Computed values

Within HSE06, C10H18O4Pb (P-1) is found to have a calculated minimum direct energy gap of 5.74 eV, a calculated band-gap energy (incl. SOC) of 5.26 eV and a calculated minimum direct band gap with spin-orbit coupling of 5.31 eV.

Within HSE06, Sr3Cl2F4 (P4/nmm, no. 129) is found to have a calculated minimum direct energy gap of 7.47 eV.

Within HSE06, Zn2Ge3O8 (C2/m, no. 12) is found to have a calculated minimum direct energy gap of 4.25 eV and a calculated band-gap energy (incl. SOC) of 4.19 eV.

Ca4N2ClF (R-3m, no. 166) was studied in HSE06, where its calculated minimum direct energy gap equals 3.32 eV and its calculated band-gap energy (incl. SOC) equals 3.32 eV.

Cu3KS2 (C2/m, no. 12) was studied in r2SCAN+D3, where its calculated minimum direct energy gap equals 0.89 eV. When it is measured, the band gap is 1.46 eV (powder, UV-vis absorption).

K2Be(SO4)2·2H2O (P2_1/c, no. 14) was studied in HSE06, where its calculated minimum direct energy gap equals 7.23 eV and its calculated band-gap energy (incl. SOC) equals 7.23 eV.

IrAsS4 (C2/m) was studied in HSE06, where its calculated minimum direct energy gap equals 1.59 eV, its calculated band-gap energy (incl. SOC) equals 0.91 eV and its calculated minimum direct band gap with spin-orbit coupling equals 1.56 eV.

Gd2CaPo4 (P2/m, no. 10) was studied in HSE06, where its calculated minimum direct energy gap equals 0.95 eV.

Within HSE06, PtCeBr6 (C2/m, no. 12) is found to have a calculated minimum direct energy gap of 1.62 eV, a calculated band-gap energy (incl. SOC) of 1.45 eV and a calculated minimum direct band gap with spin-orbit coupling of 1.46 eV.

Within r2SCAN+U, PbCuNiF6 (C2/c) is found to have a calculated minimum direct energy gap of 2.53 eV and a calculated band-gap energy (incl. SOC) of 2.51 eV.

Within HSE06, ordered Cd0.5Zn0.5S (P-4m2, no. 115) is found to have a calculated minimum direct energy gap of 2.54 eV.

Within HSE06, RbFeScS3 (Cmcm) is found to have a calculated minimum direct energy gap of 1.80 eV.

NaPuC2O6 (Pmc2_1, no. 26) was studied in HSE06, where its calculated minimum direct energy gap equals 3.56 eV.

IrSc3O6 (R-3, no. 148) was studied in HSE06, where its calculated minimum direct energy gap equals 3.87 eV, its calculated band-gap energy (incl. SOC) equals 3.69 eV and its calculated minimum direct band gap with spin-orbit coupling equals 3.71 eV.

Within r2SCAN, Nb2O5 (P212121) is found to have a calculated minimum direct energy gap of 3.59 eV. Experiment gives Nb2O5 (orthorhombic, Pbam) a band gap of 3.5 eV.

Within vdW-DF-cx, CaV2O6 (C2/m) is found to have a calculated minimum direct energy gap of 2.78 eV.

Within HSE06, GaBrCl (C2/m, no. 12) is found to have a calculated minimum direct energy gap of 3.99 eV and a calculated band-gap energy (incl. SOC) of 3.93 eV.

Within GW (G0W0 from r2SCAN), Mg2SrO3 (Immm, no. 71) is found to have a calculated minimum direct energy gap of 6.06 eV, a Z_VBM of 0.78, a CBM quasiparticle weight Z of 0.85, a calculated band-gap energy (incl. SOC) of 6.06 eV and a calculated minimum direct band gap with spin-orbit coupling of 6.06 eV.

Within HSE06, Rb2Zn3PdF12 (R-3m) is found to have a calculated minimum direct energy gap of 2.69 eV and a calculated band-gap energy (incl. SOC) of 2.67 eV.

IrPbLi2O6 (R3, no. 146) was studied in HSE06, where its calculated minimum direct energy gap equals 1.39 eV.

Within HSE06, WTl2KCl8 (P2/m, no. 10) is found to have a calculated minimum direct energy gap of 1.36 eV.

Within r2SCAN+rVV10, C19H13Br2N3O2 (C2/c, no. 15) is found to have a calculated minimum direct energy gap of 2.77 eV.

BiAs3S6 (P21/m) was studied in HSE06, where its calculated minimum direct energy gap equals 1.53 eV, its calculated band-gap energy (incl. SOC) equals 1.29 eV and its calculated minimum direct band gap with spin-orbit coupling equals 1.43 eV.

Within HSE06, SnTi2Ca2O8 (C2/m, no. 12) is found to have a calculated minimum direct energy gap of 4.84 eV.